At the PET-OMat-S+D3(BJ) (machine-learned potential) level, monoclinic ordered AlSe0.75S0.25 (Cm) (remark: without LO-TO splitting) shows a maximum zone-center phonon frequency (no LO-TO splitting) of 464 cm-1.

At the DFT (r2SCAN) level, LiTh2Co3 (P63/mmc) shows a crystal density of 10.48 g/cm3, an energy above the convex hull of competing phases of 202 meV atom⁻¹, a crystal binding energy relative to isolated atoms of 4.52 eV per atom and a DOS at E_F of 0.84 per eV per atom.

According to PET-OMAD-S (machine-learned potential), tetragonal Na2HF (P4/mmm) has a V/N of 13.0 Å^3/atom.

At the hybrid DFT (HSE06) level, PtO (P42/mmc) shows a calculated energy gap of 1.09 eV. When PtO (phase not stated) is measured, the band gap is 1.3 eV (anodic passive film on the metal).

At the DFT (PBEsol) level, half-Heusler FeVSb shows a lattice constant a of 5.722 Å, a crystal density of 8.102 g/cm3 and an average distance from each atom to its closest neighbor of 2.478 Å. When it is measured, a = 5.823 Å (MgAgAs type (half-Heusler)).

At the PET-OMAD, harmonic, on a structure that the potential relaxed and DFT didn't level, CaPt2ZnH (P4/mmm) shows a wavenumber of the lowest-lying q = 0 optical phonon computed with an ML potential (negative for an unstable mode) of 83 cm-1, a highest zone-centre mode wavenumber from an ML force field neglecting LO/TO splitting of 985 cm-1, a MLIP-predicted frequency of the softest cell-doubling mode (negative for an unstable mode) of 9 cm-1, a largest imaginary phonon frequency from a machine-learning potential (given as negative, 0 if none) of -22 cm-1 and a maximum phonon frequency (machine-learning potential) of 1126 cm-1.

According to PET-OMAD-S (machine-learned potential), Ca2ZnN2 (I4/mmm) (at 8 GPa) has a V/N of 14.4 Å^3/atom. In experiments on Ca2ZnN2 (I4/mmm) at ambient pressure, the volume is 16.26 Å³/atom (diffraction).

At the r2SCAN+rVV10 level, rhombohedral CrRbSe2 (R-3m) shows a V/N of 24.4 Å^3/atom.

At the DFT (r2SCAN) level, cubic CdGd3N (Pm-3m) shows a ΔH_f of -0.88 eV per atom.

At the a learned potential, quasi-harmonic to first order, on a structure that the potential relaxed and DFT didn't level, tetragonal ZnIr5Mg2B2 (P4/mbm) shows a linear thermal expansion coefficient α_c at room temperature calculated with a machine learning interatomic potential of 7.5 10⁻⁶/K.

According to DFT (r2SCAN), LaCrOS2 (Pnma) has a magnetization M of 0.60 μB per atom.

At the hybrid DFT (HSE06) level, monoclinic LiAlC2O6 (C2/c) shows a calculated min. direct gap of 7.34 eV, a crystal density of 2.83 g/cm3 and an energy above the convex hull of competing phases of 14 meV atom⁻¹.

At the DFT (PBE) level, triclinic Ta2Hf2O9 (P-1) shows a V/N of 12.0 Å^3/atom.

According to DFT (r2SCAN), monoclinic AlSrSbTe4 (P21/m) has a V/N of 36.8 Å^3/atom.

According to DFT (LDA), B2 NiAl (Pm-3m) (compare: mixture) has a volume V calculated within the local density approximation (LDA) of 11.36 Å^3/atom and a LDA formation energy of -0.705 eV per atom. In the lab, it shows a volume of 11.96 Å³/atom (diffraction) and a formation enthalpy of -133 kJ/mol (at room temperature, by solution calorimetry).

According to hybrid DFT (HSE06), monoclinic Na3VO4 (trisodium vanadate) (P21) has a calculated energy gap of 5.44 eV.

At the DFT (r2SCAN) level, Mg3Pt (P63/mmc) shows a ΔH_f of -0.60 eV per atom. In the lab, Mg3Pt (P63cm) shows a formation enthalpy of -215.6 kJ/mol (powder, 298 K, solution calorimetry).

At the DFT (LDA) level, hexagonal LaS (lanthanum monosulfide) (P63/mmc) (remark: doubtful) shows a mean density of states in a window of roughly ±0.2 eV centred on E_F of 0.683 states/eV per atom.

At the DFT (r2SCAN) level, Li2PtP2 (P4/mbm) shows an energy above the convex hull of competing phases of -4 meV atom⁻¹ and a DOS at E_F of 0.26 per eV per atom.

According to DFT (r2SCAN), Nb2CuC (P63/mmc) has a crystal density of 7.77 g/cm3, an energy above the convex hull of competing phases of 200 meV atom⁻¹, a crystal binding energy relative to isolated atoms of 6.34 eV per atom and a DOS at E_F of 0.64 per eV per atom.

At the DFT (PBE) level, hexagonal Pd3Fe5B (P-62m) shows a largest site-resolved magnetic moment of 2.77 μ_B, a spontaneous magnetization of 0.00 T, an abs((N_↑ − N_↓)/(N_↑ + N_↓)) at E_F of 0.0 % and an energy gain of the FM state over the most stable alternative spin configuration of -13 meV per magnetic atom.

According to DFT (PBEsol), trigonal GaInScN3 (P3m1) has a direction-averaged hole mass m_h (harmonic mean) of 0.672 m_0.

According to r2SCAN+rVV10, Tl2WBr6 (I4/m) has a magnetization M of 0.00 μB per atom.

At the r2SCAN+U level, B3 magnesia shows a crystal density of 2.82 g/cm3. Experiment gives MgO (periclase, Fm-3m) a density of 3.6 g/cm³ (specific gravity).